| compound | space group | system | expt. | method | calculated band gap [eV] |
|---|---|---|---|---|---|
| W3VSe8 | Pmm2 | (010) biaxial strain, ε∥ = -1.5%, ε⊥ = 0 | - | HSE06+D3(BJ) | 0.00 |
| W6La4O23F | P-1 | - | - | HSE06 | 2.14 |
| Y12SnSi4S28 | P1 | - | - | HSE06 | 2.56 |
| Sn3BiTe4 | R-3m | - | - | r²SCAN+rVV10 | 0.00 |
| AlMn2B2 MAB phase | - | parallel spins | AlMn2B2 (Cmmm): band gap 0 eV (metallic, no gap) | HSE03 | 0.00 |
| C14H16O2 | P21 | - | - | r²SCAN+rVV10 | 4.09 |
| Al4ZnV5 | P4/mmm | - | - | r²SCAN | 0.00 |
| Sr2MoO4 | Pbca | - | Sr2MoO4 (I4/mmm): band gap 0 eV (a metal, no gap) | r²SCAN+U | 1.15 |
| Pd3Hf2Mg | P-3m1 | - | - | r²SCAN | 0.00 |
| Zn2Mg2Ba2B3As4N3 | P-1 | - | - | HSE06 | 1.42 |
| Au5Sr2Ge3 | Ibam | - | - | r²SCAN | 0.00 |
| FeCa2N2 | Pnma | - | - | HSE06 | 1.65 |
| C24H20N6O2 | P-1 | - | - | HSE06 | 2.74 |
| δ-Al3Ni2 | P-3m1 | -3% uniaxial strain along [11-20] | - | LDA | 0.00 |
| CoPtCuAl5 | P4mm | (110) surface, 4.0 Å film | - | HSE12s | 0.00 |
| ZrTa3C4 | Pmmm | - | - | SOGGA | 0.00 |